[EV93] tetragonal MgLi2GeTe4 (I-4, no. 82), neutral Li vacancy (site 2 of 2), 32-atom cell: calculated maximum bandgap in the neighbourhood of the Fermi energy = 1.377 eV, calculated HOMO-LUMO gap = 0.000 eV
[r²SCAN+U] monoclinic MnB2S4O16 (P2_1/c, no. 14): Mn-projected mean phonon frequency = 173 cm-1, B-projected mean phonon frequency = 828 cm-1, S-projected mean phonon frequency = 692 cm-1, O-projected mean phonon frequency = 546 cm-1
[r²SCAN+rVV10] amorphous C61B39 at 3.122 g/cm³ (remark: a learned potential made the glass): Young's modulus = 628 GPa, average CN = 4.40, average distance between bonded atoms = 1.600 Å, formation energy per atom (E_form) = 0.538 eV/atom, pressure P = 30 GPa
[r²SCAN+rVV10 with independent particles and HSE06's gap, where absorption reaches 1 per μm] tetragonal barium strontium tin oxide (Ba4SrSn5O15) (P4/mmm, no. 123) (remark: by direct transitions alone, 0.60 eV above the indirect gap): E(α = 1 μm⁻¹) = 3.29 eV
[r²SCAN+rVV10] orthorhombic rubidium barium tantalum sulfide (RbBaTaS4) (Pnma, no. 62): mean atoms-in-molecules (AIM) basin volume for Rb = 28.1 Å3, mean atoms-in-molecules (AIM) basin volume for Ba = 26.9 Å3, mean atoms-in-molecules (AIM) basin volume for Ta = 14.3 Å3, mean atoms-in-molecules (AIM) basin volume for S = 33.7 Å3
[r2SCAN] LaCrO3 (Pnma): m_net per magnetic atom (spins free to rotate) = 0.00 μB
[r²SCAN with HSE06 band edges] La2GaN3 (C2/c), Cr on Ga's site, in equilibrium with the phases into which the crystal would decompose (remark: further charges may be stable): charge-state -3 formation energy (EF at the VB maximum) = 8.41 eV
[PBEsol] monoclinic Sn3Si5GeC3 (Cm, no. 8), +3% biaxial strain in the (001) plane: wavenumber of the lowest-lying optical phonon at the Brillouin zone centre (negative if imaginary) = 94.74 cm-1
[r²SCAN with the coupling to phonons] orthorhombic barium silver germanide (BaAgGe) (Imm2, no. 44): Sommerfeld coefficient γ (r2SCAN, SOC-corrected where applicable) = 1.46 mJ/(mol K²)
[r2SCAN] rhombohedral W-Cr-Fe compound W2CrFe3 (R-3m, no. 166): DOS at the Fermi level (SOC included) = 1.22 per eV per atom, atomization energy per atom with SOC = 5.22 eV/atom
[r²SCAN with HSE06 band edges] orthorhombic scandium niobate (Pnc2, no. 30), Cl substituting for O, site 4c at 0.19 0.21 0.29 (remark: further charges may be stable): zero-phonon transition energy for hole capture by the q = 0 defect = 4.08 eV, E_rel (h⁺ capture at q = 0) = 0.81 eV, mean phonon energy ħω for hole capture at q = 0 = 79 meV, HR factor S, lower limit (h⁺ capture, charge state 0) = 10.4, classical energy barrier for hole capture by multiphonon emission at charge 0 = 3.28 eV, vertical emission energy for radiative hole capture by the 0 state = 3.27 eV
[r2SCAN] (211) CuAl2-type dimanganese boride surface (remark: on (211), next to Mn): dissociation barrier of adsorbed H2O (r2SCAN) = 0.58 eV, H2O dissociated-state energy with the fragments next to each other (r2SCAN meta-GGA) = -1.82 eV
[r2SCAN] rhombohedral Mn-Pd-Pt compound MnPd3Pt3 (R-3, no. 148): atomic volume = 15.0 Å³/atom
[r²SCAN+U] monoclinic FeCaO2Cl (C2/m, no. 12): Ca-projected mean phonon frequency = 202 cm-1, Fe-projected mean phonon frequency = 258 cm-1, O-projected mean phonon frequency = 430 cm-1, Cl-projected mean phonon frequency = 147 cm-1
[r²SCAN+rVV10] triclinic C18H12F4MnN2O6 (P-1, no. 2): atomic volume = 9.7 Å³/atom; vs measured: volume 10.73 Å³/atom (291 K, diffraction)
[r2SCAN] monoclinic barium platinum sulfide (BaPt2S4) (P2_1/m, no. 11): shear modulus = 23.3 GPa, Young's modulus = 61.3 GPa, Poisson ratio (ν) = 0.32, density = 6.87 g/cm^3, bulk modulus (K) = 53.2 GPa, universal anisotropy factor AU = 0.86
[r2SCAN] LaGaSi (Pmma): imaginary part of the interband dielectric function at 3 eV = 15, imaginary part of the interband dielectric function at 5 eV = 7.8
[HSE06 + spin-orbit coupling] triclinic In2ZnTe2S2 (P1, no. 1): S (undoped, highest-σ direction, 900 K) = -224 uV/K, undoped Seebeck coefficient along the second-best conducting direction at 900 K = -746 uV/K, thermopower S at 900 K (undoped, direction of third-highest electrical conductivity) = -846 uV/K
[r²SCAN+rVV10] monoclinic thallium lead yttrium chloride (TlPb2YCl8) (P2/m, no. 10): conduction-band density-of-states effective mass = 1.3 m_e, conduction-band effective DOS at 300 K = 3.6e+19 cm⁻³, energy separation to the next conduction band = 0.39 eV, effective hole mass = 1.4 m_e, valence band DOS mass = 2.7 m_e, 300 K effective density of valence-band states NV = 1.1e+20 cm⁻³
[r2SCAN] monoclinic RhSc2GeSi (C2/m, no. 12): volume-normalized absorption cross section of a small nanosphere in water (400–700 nm) = 14 μm²/μm³, volume-normalized absorption cross section of a small nanosphere in water (700–1350 nm) = 5.7 μm²/μm³
[r2SCAN] tetragonal germanium (P4_32_12, no. 96), at 300 K: κL along a = 19 W/mK, lattice contribution to the b-axis thermal conductivity = 19 W/mK, c-axis lattice thermal conductivity = 14 W/mK; vs measured: Ge (diamond, Fd-3m): thermal conductivity 60.2 W/(m K) (300 K); Ge (phase not stated): thermal conductivity 60 W/(m K) (300 K, n-type, resistivity 1.89e-6 ohm m)
[r²SCAN+U] CuCo3(PO4)4 (Pm), at 300 K: κL along a = 2.6 W/mK, lattice contribution to the b-axis thermal conductivity = 4.6 W/mK, c-axis lattice thermal conductivity = 3.0 W/mK
[r2SCAN] Mg5NiPd4 (P4/mmm): calculated energy gap = 0.00 eV
[HSE06+BSE] tetragonal radium strontium hafnium oxide (Ra2SrHf2O7) (I4/mmm, no. 139): binding energy E_bind of the lowest momentum-direct exciton = 0.537 eV, energy of the lowest optically active exciton = 4.769 eV, index of refraction at 589 nm (excitons included) = 2.136